Values from experiment

- Cu2TiIn (Cu2MnAl type, Fm-3m, Z = 4): unit cell volume (measured) 240.9 Å³, or 15.05 Å³ per atom
- Mg4Zn7 (C2/m, Z = 10, diffraction): unit cell volume (measured) 1896 Å³, or 17.24 Å³ per atom
- CeAl2 (Fd-3m, Z = 8, powder): unit cell volume (measured) 529.5 Å³, or 22.06 Å³ per atom
- TlCO2 (P21/c, 16 atoms per cell, 296 K, diffraction): unit cell volume (measured) 254 Å³, or 15.88 Å³ per atom
- Ni2In (ε, NiAs (B8) type, P63/mmc, 6 atoms per cell, 33.3 at.% In): unit cell volume (measured) 77.6 Å³, or 12.93 Å³ per atom
- Tl3VS4 (I-43m, Z = 2, diffraction): unit cell volume (measured) 422.6 Å³, or 26.41 Å³ per atom
- TaAlO4 (Pbcn, 24 atoms per cell, diffraction): unit cell volume (measured) 241.5 Å³, or 10.06 Å³ per atom
- Ga2Y3 (Ga2Gd3 type, I4/mcm, Z = 16): unit cell volume (measured) 2006 Å³, or 25.08 Å³ per atom
- NbC (cubic close-packed, Fm-3m, 8 atoms per cell): unit cell volume (measured) 88.09 Å³, or 11.01 Å³ per atom
- Li3Sb (hexagonal Na3As (D0_18) type, P63/mmc, 8 atoms per cell, high-temperature modification): unit cell volume (measured) 160 Å³, or 19.99 Å³ per atom
- MoSi2 (tetragonal, I4/mmm, Z = 2): unit cell volume (measured) 80.67 Å³, or 13.44 Å³ per atom
- Co2VGa (L2_1, Fm-3m, 16 atoms per cell): unit cell volume (measured) 193.7 Å³, or 12.11 Å³ per atom
- GeC18ClF15 (R-3, hexagonal axes, 210 atoms per cell, 173 K, diffraction): unit cell volume (measured) 2853 Å³, or 13.58 Å³ per atom
- TaIrTe4 (Pmn21, 24 atoms per cell, single crystal, single-crystal X-ray diffraction): unit cell volume (measured) 627.4 Å³, or 26.14 Å³ per atom
- FeP (orthorhombic MnP-type, Pnma, Z = 4, Pnma setting, powder X-ray diffraction): unit cell volume (measured) 93.82 Å³, or 11.73 Å³ per atom
- Na2PdCl4 (P4/ncc, Z = 4, diffraction): unit cell volume (measured) 687.6 Å³, or 24.56 Å³ per atom